formula	volume of the unit cell (lab-measured)
Cd4Al6SO12 (I-43m, Z = 2, powder)	686.1 Å³, or 14.92 Å³ per atom
RbI (rock-salt, Fm-3m, Z = 4)	393.7 Å³, or 49.21 Å³ per atom
LiPO3 (P21/c, 60 atoms per cell, diffraction)	714.4 Å³, or 11.91 Å³ per atom
Mn5SiB2 (I4/mcm, Z = 4, powder)	328.6 Å³, or 10.27 Å³ per atom
La (high-temperature phase above 887 °C, Im-3m, 2 atoms per cell)	77.31 Å³, or 38.65 Å³ per atom
Tl2TeCl6 (Fm-3m, 36 atoms per cell, diffraction)	1032 Å³, or 28.68 Å³ per atom
MnNiSb (F-43m, Z = 4, diffraction)	207.5 Å³, or 17.29 Å³ per atom
LiMnVF6 (P42nm, 18 atoms per cell, 293 K, diffraction)	211 Å³, or 11.72 Å³ per atom
KZr6CCl15 (Pmma, Z = 4, diffraction)	2492 Å³, or 27.09 Å³ per atom
Na2PdN4O12 (P21/c, Z = 2, diffraction)	496.2 Å³, or 13.06 Å³ per atom
TbCoO3 (orthorhombic perovskite Pbnm, Pnma, Z = 4, 5.5 K, Pbnm setting, powder neutron diffraction)	207.7 Å³, or 10.38 Å³ per atom
LuSbPt (F-43m, Z = 4, powder XRD)	270.6 Å³, or 22.55 Å³ per atom